Simulation summary

According to r2SCAN, Sc$_3$TiCo$_4$ in Im$\bar{3}$m has a volume of 14.9 Å³/atom.

According to r2SCAN, Ba$_2$InAlO$_5$ in Imma has a volume of 15.3 Å³/atom. Experimentally, Ba2InAlO5 (P63/mmc) has a volume of 15.78 Å³/atom (diffraction).